crystal, space group, system, experimental value, method, remark, result
CsPu2Cl8, P4/mmm, -, -, r2SCAN+rVV10, -, net magnetic moment 0.82 μB per atom
NiAs-type ScTe, -, (11-20) plane strained biaxially by -1%, -, DFT-LDA, without LO-TO splitting, highest zone-center phonon frequency 242 cm⁻¹
ZnS, -, "Co migration by the interstitial mechanism, zinc-blende, charge +1, unpaired electrons: 2", -, RPA+ on r2SCAN's orbitals, this method missed its lab check, migration barrier (in all three dimensions) 0.66 eV
GaAl3P4, P-43m, "V on Ga's site, in the growth that favours it most", -, r2SCAN with HSE06 band edges, -, formation energy with Fermi level at valence band top (charge +2) 1.33 eV; formation energy with Fermi level at valence band top (charge +1) 1.24 eV; formation energy with Fermi level at valence band top (charge 0) 1.58 eV; formation energy with Fermi level at valence band top (charge -1) 3.63 eV; formation energy with Fermi level at valence band top (charge -2) 6.61 eV
Nb3Pd, "Cmmm, No. 65", -, -, r²SCAN, -, unscreened plasma energy of free electrons 6.01 eV; least unscreened plasma energy over polarisations 4.65 eV; lowest plasmon 11.98 eV; plasmonic quality −ε1/ε2 at 633 nm 0.45; sunlight absorbed by an opaque piece 32 %; daylight through a 10 nm film 18 %
LaV2O6(IO3), "Pbcm, No. 57", "thulium replacing lanthanum, chemical potentials set by the host's decomposition products", -, r2SCAN with HSE06 band edges, -, formation energy with Fermi level at valence band top (charge -2) 8.75 eV
NbAuGa2, "P4/mmm, No. 123", -, -, r²SCAN, -, nearest neighbours (Au–Ga) 2.80 Å; nearest neighbours (Nb–Ga) 2.80 Å
Ni3Sn, P63/mmc, at 4 GPa, Ni3Sn (P63/mmc) at ambient pressure: volume = 12.89 Å³/atom (diffraction), r²SCAN, -, volume 12.3 Å³ per atom
Ni2RuPdAl4, "R-3m, No. 166", -, -, r²SCAN, -, "electrons per atom (filled shells, Al 3p) 2.2; band centre from the Fermi level (filled shells, Al 3p) -4.35 eV"
Tl2Bi2USe6, C2/m, -, -, r2SCAN+rVV10, -, "sizes of spin moments (with spin-orbit coupling, U) 1.85 μB"
TiSnPtS6, "R3, No. 146", (0001) plane strained biaxially by +1.2%, -, r2SCAN+D3(BJ), "doubtful: the cells may differ in a second way, such as a distortion that only some of them made, so their differences needn't come from the stated change", lowest optical phonon at the zone centre (negative if imaginary) 12.84 cm⁻¹
Ni9In6Ga2Sn, P6/mmm, -, -, r²SCAN, -, formation energy -0.23 eV per atom
PtScF7, "P21/c, No. 14", -, -, r2SCAN shifted to the HSE06 gap, -, refractive index at 589 nm (along b) 1.71; refractive index at 589 nm (at 10° from c) 1.72; refractive index at 589 nm (nearly perpendicular to the bc plane) 1.73
Rb2MgP2Se6, "P21/c, No. 14", -, -, r2SCAN+rVV10, -, formation energy -0.88 eV per atom
Hf4W, "I4/m, No. 87", -, -, GGA-PBEsol, -, volume 20.2 Å³ per atom
"junction between β-Al1.25In0.25Ga0.5O3 and β-(Al0.125Ga0.875)2O3, (010) orientation, at the in-plane lattice constant of β-Al1.25In0.25Ga0.5O3", -, -, -, a dielectric-dependent hybrid + spin-orbit coupling, this method failed a lab check: barrier for holes, hole barrier from the first layer into the second -0.168 eV
Tl6AlGaPtO8, "F-43m, No. 216", -, -, EV93, doubtful, mean electron effective mass 0.16 electron masses
Ga3AlSb4, P-43m, "O on Sb's site, in the growth that favours it most", -, r2SCAN+rVV10 with HSE06 band edges, further charges may be stable, formation energy with Fermi level at valence band top (charge +1) 3.91 eV; formation energy with Fermi level at valence band top (charge 0) 4.41 eV; formation energy with Fermi level at valence band top (charge -1) 4.75 eV
CuZnGaSe3, "Cm, No. 8", -, -, r2SCAN + spin-orbit coupling, "The undoped crystal's own electrons and holes change the coefficient by 10 μV/K or more up to 10¹⁸ per cm³ at 600 K and up to 10¹⁹ at 900 K, and the second set's often at heavier doping and lower temperature too. Those values, of which some even have their sign reversed, hang on the gap, and on giving electrons and holes the same relaxation time. r2SCAN usually makes a gap too narrow. HSE06 gives these bands a gap of 1.17 eV", "undoped Seebeck coefficient (third, 300 K) -730 μV/K; undoped Seebeck coefficient (third, 600 K) -384 μV/K; undoped Seebeck coefficient (third, 900 K) -279 μV/K"
anatase TiO2, -, titanium-site vacancy, -, r2SCAN with HSE06 band edges, further charges may be stable, unpaired electrons (charge +4) 0.00; unpaired electrons (charge +3) 1; unpaired electrons (charge 0) 2; unpaired electrons (charge -4) 0.00
LaCo2GeB, "I4mm, No. 107", -, -, r²SCAN, -, states at the Fermi level per eV per atom of its element (La 5d) 0.79; states at the Fermi level per eV per atom of its element (La 4f) 0.10; states at the Fermi level per eV per atom of its element (Co 3d) 0.55; states at the Fermi level per eV per atom of its element (Ge 4s) 0.011; states at the Fermi level per eV per atom of its element (Ge 4p) 0.31; states at the Fermi level per eV per atom of its element (B 2p) 0.10
Cs4CaMg3F12, "R-3m, No. 166", -, -, GW (G0W0@r2SCAN), -, calculated least direct gap 11.58 eV; quasiparticle weight at valence top 0.81; quasiparticle weight at conduction bottom 0.89; calculated band gap with spin-orbit coupling 11.59 eV; calculated least direct gap with spin-orbit coupling 11.59 eV
LaCu2GaSi, "I4mm, No. 107", -, -, r²SCAN, -, mean Bader basin volume (La) 21.3 Å³; mean Bader basin volume (Cu) 15.3 Å³; mean Bader basin volume (Ga) 17.8 Å³; mean Bader basin volume (Si) 18.8 Å³
FrTlAs, P-1, -, -, HSE, -, calculated least direct gap 0.55 eV; calculated band gap with spin-orbit coupling 0.19 eV; calculated least direct gap with spin-orbit coupling 0.54 eV